First-principles data

PtAuBi [F4̄3m, cubic] by r²SCAN => Pt 5d orbital occupancy per atom 9.1, Pt 5d-band center vs. EF (occupied states) -3.16 eV, Au 5d orbital occupancy per atom 9.7, Au 5d-band center vs. EF (occupied states) -4.06 eV, Bi 6s orbital occupancy per atom 1.9, Bi 6s-band center vs. EF (occupied states) -11.08 eV
CaInGa₄ [P6/mmm, hexagonal] by r²SCAN => ΔHf -0.2 eV per atom
Ca6Zn5In [Cmmm] by r²SCAN => width of the hyperbolic region 0.00 eV, average interband dielectric loss factor ε″ over the 800–2500 nm band 18
AgAlGeSe₃S [P1, triclinic] by HSE06 => alloy formation enthalpy from the I4̄ parent compounds AgAlGeSe₄ and AgAlGeS₄ 3.059 meV/atom
RbLuZnSe₃ [Cmcm, orthorhombic] by r2SCAN+rVV10 => magnitude of CQ(Lu) 754 MHz, highest ν_NQR(Lu) 161 MHz, principal component of the electric field gradient at the zinc site -3.57 ×10²¹ V/m², η of the EFG at Zn 0.33, magnitude of CQ(Zn) 10.5 MHz, highest ν_NQR(Zn) 3.10 MHz
InGa₇Sb₈ [F4̄3m, cubic] by r2SCAN+rVV10 => energy above hull (E_hull) 10 meV/atom, cohesive energy per atom 3.08 eV per atom, density ρ 5.61 g/cc, energy of formation including the spin-orbit interaction -0.195 eV per atom
Ta₂Pd₉Te [P4/mmm, tetragonal] by r²SCAN => ωp 2.54 eV, rms Fermi velocity ⟨v_F²⟩^(1/2) 4.73 ×10⁵ m/s, ρλ 38.3 ×10⁻¹⁶ Ω m², lowest plasma frequency ωp 1.87 eV, highest plasma frequency ωp in any direction 2.81 eV, electrical resistivity times electron mean free path (ρ·λ) for transport along the best axis 30.2 ×10⁻¹⁶ Ω m²
Sr₃AlP₃ [Cmce, orthorhombic], P vacancy, site 16g at 0.16 0.2 0.62 by r2SCAN+rVV10 with HSE06 band edges (remark: further charges may be stable) => zero-phonon line (ZPL) for electron capture at q = +2 1.07 eV, dFC (electron capture, initial charge state +2) 0.41 eV, mean phonon energy of the q → q − 1 electron-capture transition with q = +2 27 meV, lower limit on the Huang–Rhys factor for electron capture by a center of charge +2 14.9, classical electron capture barrier for charge state +2 0.27 eV, peak emission energy Eem for electron capture at charge +2 (if radiative) 0.66 eV
CaBe₄SiP₂ [R3̄m, rhombohedral] by r²SCAN => bulk elastic modulus 90 GPa
Zr₂PdZn₂ [C2/m, monoclinic] by r²SCAN => minimum Zn–Zn interatomic distance 2.44 angstrom, nearest-neighbour Pd–Zn distance 2.56 angstrom, nearest-neighbour Zr–Zn distance 2.79 angstrom
Cs₂NaInBr₄ [P2/m, monoclinic] by rev-vdW-DF2 => harmonic mean of the directional hole effective masses 1.116 m_0
erbium oxyorthosilicate (Er₂SiO₅) [C2/c, monoclinic] by r²SCAN => volume 12 Å³ per atom [measured: Er2SiO5 (P21/c): volume 12.28 Å³/atom (diffraction)]
MoRh₂Ir [Amm2, orthorhombic] by r²SCAN => ε″ (interband, 0.5 eV) 78, ε″ (interband, 0.75 eV) 63, ε″ (interband, 1 eV) 46, ε″ (interband, 1.25 eV) 43, ε″ (interband, 1.5 eV) 49, ε″ (interband, 2 eV) 52
Ni₂TaAl [P6₃/mmc, hexagonal] by r²SCAN => magnitude of CQ(Ta) 2075 MHz, highest ν_NQR(Ta) 445 MHz, principal component of the electric field gradient at the aluminum site 4.21 ×10²¹ V/m², η of the EFG at Al 0.00, magnitude of CQ(Al) 14.9 MHz, highest ν_NQR(Al) 4.48 MHz
Hf₆NiP₂ [P6̄2m, hexagonal] by r²SCAN => ωp 3.45 eV, rms Fermi velocity ⟨v_F²⟩^(1/2) 3.58 ×10⁵ m/s, ρλ 15.1 ×10⁻¹⁶ Ω m², lowest plasma frequency ωp 2.03 eV, highest plasma frequency ωp in any direction 5.24 eV, electrical resistivity times electron mean free path (ρ·λ) for transport along the best axis 6.62 ×10⁻¹⁶ Ω m²
HfZr2Pd5 [Pbam] by r²SCAN => magnitude of CQ(Zr) 14.5 MHz, highest ν_NQR(Zr) 4.34 MHz
Ba₂Lu₂O₅ [Ima2, orthorhombic] by r²SCAN => static dielectric constant ε0 16
Ge₄Te₃Se [R3m, rhombohedral] by r2SCAN+rVV10 shifted to the HSE06 gap => calculated onset–gap separation (E_onset − E_gap) 0.09 eV, direct absorption onset at α = 10 μm⁻¹ 1.08 eV, coefficient of direct absorption for 589 nm light 110 per μm, photovoltaic efficiency limit of a 0.5 μm film from direct optical transitions 12.9 %
Sr₂Ni₃RhGe₄ [P4̄m2, tetragonal] by r²SCAN => volume 18 Å³ per atom
NbNi₈ [I4/mmm, tetragonal] by r2SCAN+SOC => niobium orbital moment m_orb for S ∥ c -0.004 Bohr magnetons, mL(Nb) with spins along the a direction -0.004 Bohr magnetons
Ir2In5 [C2/c] by r²SCAN => shear modulus of elasticity 39.3 GPa, Young modulus 105 GPa, Poisson ratio (ν) 0.33, density ρ 11 g/cc, modulus of hydrostatic compression 102 GPa, Ranganathan–Ostoja-Starzewski anisotropy index 1.2
BaGdCuSeS₂ [Cmcm, orthorhombic] by r2SCAN+rVV10 => mh* (∥ a) 0.51 m_0, hole effective mass along c 1.3 m_0, mh* (∥ b) 2.9 m_0
caesium tetraphenylborate (C₂₄H₂₀BCs) [I4̄2m, tetragonal] by r2SCAN+rVV10 => elastic tensor component C11 13.2 GPa, elastic tensor component C12 7.2 GPa, elastic tensor component C13 4.8 GPa, elastic tensor component C33 21.6 GPa, elastic tensor component C44 2.3 GPa, elastic tensor component C66 8.9 GPa
MgPd₇Pt₄ [P1̄, triclinic] by r²SCAN => density of states at the Fermi level 1.49 per eV per atom
ZrZn₇ [P4/mmm, tetragonal] by r²SCAN => width of the hyperbolic region 0.00 eV, average interband dielectric loss factor ε″ over the 800–2500 nm band 25
AgAlTeSe [Cc, monoclinic], holes by r2SCAN+SOC => Seebeck coefficient α for a doping density of 1e+18/cm³ at 300 K 435 uV/K, Seebeck coefficient α for a doping density of 1e+19/cm³ at 300 K 249 uV/K, Seebeck coefficient α for a doping density of 1e+20/cm³ at 300 K 124 uV/K, Seebeck coefficient α for a doping density of 1e+21/cm³ at 300 K 80 uV/K
L12 TiCo3 [Pm-3m] by r2SCAN+SOC => magnetization due to electron spin 0.72 T
Sr6AsN2Cl3 [C2/m] by r2SCAN+rVV10 => magnitude of CQ(N) 0.573 MHz, highest ν_NQR(N) 0.432 MHz
GaSiP₃ [Pnma, orthorhombic] by r²SCAN => ωp 0.39 eV, rms Fermi velocity ⟨v_F²⟩^(1/2) 2.10 ×10⁵ m/s, ρλ 726 ×10⁻¹⁶ Ω m², lowest plasma frequency ωp 0.25 eV, highest plasma frequency ωp in any direction 0.45 eV, electrical resistivity times electron mean free path (ρ·λ) for transport along the best axis 547 ×10⁻¹⁶ Ω m²
Al₄SnSe₇ [Pc, monoclinic], Se on the Sn site by DD-RSH-CAM (remark: further charges may be stable) => ε(2−/4−) − Ev 2.87 eV, Ec − ε(2−/4−) 0.78 eV
CsSrBi [P4/nmm], at 2 GPa by LDA => electron effective mass m* 0.17 m_0
BeGa₂SiN₄ [I4̄, tetragonal] by r²SCAN => calculated direct gap Eg^dir 4.01 eV